Computed values

Q: What does DFT-r2SCAN give for BaSeO4 (Pnma)?
A: The volume is 15.8 Å³/atom.
Measurements on it find a volume of 15.63 Å³/atom (293 K, diffraction).

Task: estimate the DFT-r2SCAN result for Ag3Ni2O4 (silver nickel oxide) (P6_3/mmc, no. 194).
Answer: mean field temperature 177 K, Curie Weiss temperature 176 K and magnon bandwidth 172 meV